Computed values

1. Mn4FeGa in No. 12: DFT (r2SCAN) atomic volume 13.3 Å3/atom
2. Rh6PtAl in No. 12: DFT (r2SCAN) atomic volume 13.9 Å3/atom
3. CeScBr6 in No. 162: r²SCAN+rVV10 atomic volume 34.8 Å3/atom
4. elpasolite-type Cs2NaAlF6, -2% equibiaxial strain in (001): DFT (LDA) atomic volume 14.6 Å3/atom; vs experimental value: unstrained Cs2NaAlF6 (R-3m): volume 16.42 Å³/atom (diffraction)
5. HfTa2W3 in No. 35: DFT (r2SCAN) atomic volume 17.4 Å3/atom
6. CaLa5Bi6 in No. 12: r²SCAN+rVV10 atomic volume 36.0 Å3/atom
7. TlGaBr3 in No. 14: r²SCAN+rVV10 atomic volume 32.6 Å3/atom
8. Sr2ScBiO6 in Fm-3m: TM atomic volume 14.2 Å3/atom
9. Na4AgCl5 in No. 71: r²SCAN+rVV10 atomic volume 21.4 Å3/atom
10. Y4Mg3Mn2 in No. 10: DFT (r2SCAN) atomic volume 25.7 Å3/atom
11. BaSrMgPd in No. 160: r²SCAN+rVV10 atomic volume 37.9 Å3/atom
12. Ta2NbMo in No. 216: DFT (r2SCAN) atomic volume 17.3 Å3/atom
13. scandium orthotantalate in No. 15: SevenNet-0 (machine-learned potential) atomic volume 11.4 Å3/atom
14. Rh2Te in No. 225: DFT (r2SCAN) atomic volume 18.1 Å3/atom
15. AlRhO3 in No. 194: DFT (r2SCAN) atomic volume 9.8 Å3/atom
16. rhodium disulphide in No. 62: DFT (r2SCAN) atomic volume 16.7 Å3/atom; vs experimental value: RhS2 (Pa-3): volume 14.40 Å³/atom (diffraction)
17. aragonite calcium carbonate in No. 62: DFT-PBEsol atomic volume 11.1 Å3/atom; vs experimental value: volume 12.52 Å³/atom (diffraction)
18. hypodiboric acid in No. 14: r²SCAN+rVV10 atomic volume 8.4 Å3/atom; vs experimental value: volume 8.98 Å³/atom (273 K, diffraction)
19. BaAu3In in No. 107: PET-MAD-S 1.6 (machine-learned potential) atomic volume 25.4 Å3/atom
20. YGa3N4 in P3m1: DFT (r2SCAN) atomic volume 12.4 Å3/atom
21. barium nickel trioxide in No. 186, under uniaxial strain of +1.5% in the [11-20] direction: optB88-vdW (remark: doubtful) atomic volume 13.5 Å3/atom; vs experimental value: unstrained BaNiO3 (P63mc): volume 13.20 Å³/atom (diffraction)
22. SrIn2As in No. 38: r²SCAN+rVV10 atomic volume 27.9 Å3/atom
23. CaY2Pt2Au in No. 107: DFT (r2SCAN) atomic volume 21.9 Å3/atom
24. SbTeSe in No. 2: PET-OMAD-S+D3(BJ) (machine-learned potential) (remark: doubtful) atomic volume 26.4 Å3/atom